| Crystal | Method | Reuss bulk modulus at 300 K by HSE06 [GPa] | experiment |
|---|---|---|---|
| beta-calcium chromite | hybrid HSE06, Reuss's bound at 300 K | 186.6 | bulk modulus 183 GPa (295 K, synchrotron X-ray diffraction to 16.2 GPa) |